First-principles data

1. Ti2Br5Cl (Amm2): PBEsol+DMFT Sommerfeld coefficient γ 37.368 mJ/(mol K²)
2. MgTi4O8 (F-43m), (001) surface, 8.4 Å film: PBEsol+DMFT Sommerfeld coefficient γ 25.77 mJ/(mol K²)
3. SiNF (Pmn21): r2SCAN+rVV10 heat capacity Cv at 50 K 5.1 J/(mol K), heat capacity Cv at 100 K 16.2 J/(mol K), heat capacity Cv at 200 K 33.3 J/(mol K), heat capacity Cv at 298 K 45.0 J/(mol K), heat capacity Cv at 600 K 63.3 J/(mol K), heat capacity Cv at 1000 K 70.2 J/(mol K)
4. Zr4Pt2N (Fd-3m): r²SCAN lattice vibrational entropy at 50 K 25.2 J/(mol K), lattice vibrational entropy at 100 K 78.4 J/(mol K), lattice vibrational entropy at 200 K 166.6 J/(mol K), lattice vibrational entropy at 298 K 228.2 J/(mol K), lattice vibrational entropy at 600 K 344.4 J/(mol K), lattice vibrational entropy at 1000 K 432.6 J/(mol K)
5. AgMnTe4 (C2/m): r2SCAN+rVV10 hull distance 45 meV/atom, cohesive energy (E_coh) 2.96 eV per atom, DOS at the Fermi level 0.38 per eV per atom, band value of the electronic specific heat coefficient 5.40 mJ/(mol K²), density 6.82 g cm⁻³, E_form (SOC) -0.180 eV per atom
6. U2AsON (P3m1): r²SCAN hull distance 7 meV/atom, cohesive energy (E_coh) 6.41 eV per atom, DOS at the Fermi level 0.35 per eV per atom, band value of the electronic specific heat coefficient 4.10 mJ/(mol K²), density 10.85 g cm⁻³, E_form (SOC) -2.155 eV per atom
7. Zr4Rh3Co (Pm): PBEsol+DMFT Sommerfeld coefficient γ 9.408 mJ/(mol K²)
8. Pd5AuSi (P4/mmm): r²SCAN hull distance 0.0 meV/atom, cohesive energy (E_coh) 4.47 eV per atom, DOS at the Fermi level 0.34 per eV per atom, band value of the electronic specific heat coefficient 5.60 mJ/(mol K²), density 11.65 g cm⁻³, E_form (SOC) -0.385 eV per atom
9. Hf3NbCo8 (R3m): r²SCAN hull distance 46 meV/atom, cohesive energy (E_coh) 5.48 eV per atom, DOS at the Fermi level 0.66 per eV per atom, band value of the electronic specific heat coefficient 18.7 mJ/(mol K²), density 11.31 g cm⁻³, E_form (SOC) -0.210 eV per atom
10. NbSiSe (P4/nmm): PBEsol+DMFT Sommerfeld coefficient γ 3.303 mJ/(mol K²)
11. aluminum oxide (Al2O3) (R-3): GGA-PBEsol lowest zone-centre optic mode frequency (negative when imaginary) 277.3 1/cm, coefficient of linear expansion at 300 K averaged over the three principal axes 5.503 ppm/°C, CTE perpendicular to c at 300 K 5.657 ppm/°C, αc at 300 K 5.197 ppm/°C, Grüneisen constant γ at 300 K 1.081, constant-pressure heat capacity at 300 K 81.20 J/(mol K) [expt.: Al2O3 (R-3c): heat capacity 79 J/(mol K) (298.15 K, evaluated compilation); Al2O3 (alpha, R-3c): linear thermal expansion coefficient 8.5 10⁻⁶/K (polycrystal); Al2O3 (corundum, R-3c): Grüneisen parameter 1.32 (298 K); Al2O3 (α, R-3c): linear thermal expansion coefficient 7.5 10⁻⁶/K (single crystal, in the basal plane, 298 to 573 K), linear thermal expansion coefficient 8.1 10⁻⁶/K (along c)]
12. tricopper silicide (Cu3Si) (Pmmn): r²SCAN lattice vibrational entropy at 50 K 8.8 J/(mol K), lattice vibrational entropy at 100 K 36.4 J/(mol K), lattice vibrational entropy at 200 K 87.2 J/(mol K), lattice vibrational entropy at 298 K 122.8 J/(mol K), lattice vibrational entropy at 600 K 190.0 J/(mol K), lattice vibrational entropy at 1000 K 240.4 J/(mol K)
13. Si2Se (Cmcm): r2SCAN+rVV10 hull distance 53 meV/atom, cohesive energy (E_coh) 4.31 eV per atom, DOS at the Fermi level 0.013 per eV per atom, band value of the electronic specific heat coefficient 0.09 mJ/(mol K²), density 3.27 g cm⁻³
14. Os2Al3 (I4/mmm): r²SCAN hull distance 12 meV/atom, cohesive energy (E_coh) 5.96 eV per atom, DOS at the Fermi level 0.29 per eV per atom, band value of the electronic specific heat coefficient 3.45 mJ/(mol K²), density 11.21 g cm⁻³, E_form (SOC) -0.536 eV per atom
15. magnesium heptaboride (MgB7) (Imma): r²SCAN heat capacity Cv at 50 K 4.8 J/(mol K), heat capacity Cv at 100 K 17.6 J/(mol K), heat capacity Cv at 200 K 56.8 J/(mol K), heat capacity Cv at 298 K 97.6 J/(mol K), heat capacity Cv at 600 K 161.6 J/(mol K), heat capacity Cv at 1000 K 184.0 J/(mol K)
16. WNi2Ir2 (C2/m): r²SCAN hull distance 105 meV/atom, cohesive energy (E_coh) 6.44 eV per atom, DOS at the Fermi level 1.10 per eV per atom, band value of the electronic specific heat coefficient 12.90 mJ/(mol K²), density 17.4 g cm⁻³, E_form (SOC) -0.138 eV per atom